Q: What does DFT-r2SCAN give for KLi4Ag3F12 (#204)?
A: The net moment is 0.10 μB/atom.

Q: What does DFT-r2SCAN give for the Gd2OSe2(001) surface (#62) (Se-terminated, with Gd, Gd, O, Se and Se beneath)?
A: The surface energy is 0.63 J/m2.

Q: What does PET-OMAD-S (machine-learned potential) give for Ge3Al5 (#65)?
A: The lowest optical phonon at the zone centre (negative if imaginary) is 26.68 cm⁻¹.

Q: What does r2SCAN+D3(BJ) give for InS (R-3m) (-1% biaxial strain in the (0001) plane)?
A: The lowest optical phonon at the zone centre (negative if imaginary) is 48.81 cm⁻¹.

Task: estimate the DFT-r2SCAN result for Y2ScZnN (#123).
Answer: mean Bader basin volume (Y) 17.1 Å³, mean Bader basin volume (Sc) 13.8 Å³, mean Bader basin volume (Zn) 36.9 Å³ and mean Bader basin volume (N) 15.4 Å³

Task: estimate the r2SCAN+rVV10 result for La6Bi2SbSe3 (C2/m).
Answer: quadrupole coupling size (Sb) 24.1 MHz and highest NQR line (Sb) 7.18 MHz

Q: What does r2SCAN with HSE06 band edges give for a Rh2Ge/ZnO(000-1) Schottky contact (remark: this method failed its lab check)?
A: The electron barrier is 0.04 eV and the hole barrier is 2.46 eV.

Q: What does DFT-r2SCAN give for Ba4IrAg (#15)?
A: The volume is 43.0 Å³/atom.

Q: What does DFT-r2SCAN give for Yb2Ge (#62)?
A: The interband ε2 (3 eV) is 13 and the interband ε2 (5 eV) is 6.6.

Task: estimate the DFT-r2SCAN result for Rh3Pt12Zn (#123).
Answer: mean Bader charge (Rh) 0.29 e, mean Bader charge (Pt) -0.14 e and mean Bader charge (Zn) 0.81 e

Task: estimate the r2SCAN shifted to the HSE06 gap result for CuRuF7 (#74).
Answer: refractive index at long wavelengths 1.72, electronic permittivity 2.96, refractive index at 589 nm 1.80, birefringence at long wavelengths 0.070, birefringence at 589 nm 0.131 and Abbe number 9.4

Task: estimate the r2SCAN+SOC result for VCrMnIr (#216).
Answer: orbital moments (spins along a, V) 0.012 μB, orbital moments (spins along a, Cr) 0.023 μB, orbital moments (spins along a, Mn) 0.032 μB and orbital moments (spins along a, Ir) -0.029 μB

Q: What does r2SCAN+rVV10 give for KSmSe2 (#166)?
A: The electrons per atom (filled shells, K 3p) is 6.0, the band centre from the valence band top (filled shells, K 3p) is -13.05 eV, the electrons per atom (filled shells, Sm 5d) is 1.8, the electrons per atom (filled shells, Se 4p) is 4.9 and the band centre from the valence band top (filled shells, Se 4p) is -1.45 eV.

Task: estimate the DFT-r2SCAN result for SrZn2InSn (#107).
Answer: colour CIELAB (L*) 80, colour CIELAB (a*) -1, colour CIELAB (b*) -2 and colour CIELAB (C*) 2

Q: What does r2SCAN with HSE06 band edges give for V_In in In7GeIrO8 (#216) (Wyckoff position 24g (0.5, 0.25, 0.25), chemical potential limit giving the lowest defect formation energy)?
A: The formation energy with Fermi level in mid gap is 3.59 eV.

Task: estimate the DFT-PBEsol result for uranium antimonide (USb) (#194) (initially NiAs-type).
Answer: volume 28.1 Å³/atom
Experimentally, USb (Fm-3m) has a volume of 29.85 Å³/atom (diffraction).

Task: estimate the MGGAC result for TiCoSi (Pnma).
Answer: density of states within about 0.4 eV of the Fermi level 0.697 states/eV per atom

Q: What does DFT-r2SCAN give for Ni3Zn2Sn2 (#160)?
A: The wavelength (dip in reflectance) is 420 nm and the reflectance (dip in reflectance) is 38 %.

Task: estimate the r2SCAN+rVV10 with HSE06 band edges result for Se_Tl in Tl3BSe3 (#11) (Wyckoff 4f, x = 0.27, y = 0.56, z = 0.67) (remark: further charges may be stable).
Answer: transition level above valence band (+1/0) 1.23 eV and transition level below conduction band (+1/0) 0.01 eV

Q: What does DFT-r2SCAN give for the W3MnCo4B4(10-2) surface (#6)?
A: The surface energy is 3.45 J/m2.

Q: What does r2SCAN+SOC give for electron transport in antimony sulfide (Sb2S3) (#2)?
A: The Seebeck coefficient at 300 K (doping 1e+18 per cm³) is -470 μV/K, the Seebeck coefficient at 300 K (doping 1e+19 per cm³) is -275 μV/K, the Seebeck coefficient at 300 K (doping 1e+20 per cm³) is -110 μV/K and the Seebeck coefficient at 300 K (doping 1e+21 per cm³) is -32 μV/K.

Task: estimate the DFT-r2SCAN result for CoRuAs4 (#10).
Answer: shear modulus 111 GPa, Young's modulus 267 GPa, Poisson ratio 0.20, density 7.90 g/cm³, hydrostatic bulk modulus 147 GPa and universal anisotropy index 0.57

Q: What does DFT-r2SCAN give for ZnAu2(SO4)4 (#43)?
A: The electrons per atom (filled shells, O 2p) is 4.8 and the band centre from the valence band top (filled shells, O 2p) is -3.20 eV.

Task: estimate the DFT (LDA) result for HfRuI2Br4 (#12) (remark: doubtful: the cell and its end members may not have kept one structure).
Answer: energy of mixing from HfRuI6 and HfRuBr6 in the P-31m structure 1.685 meV/atom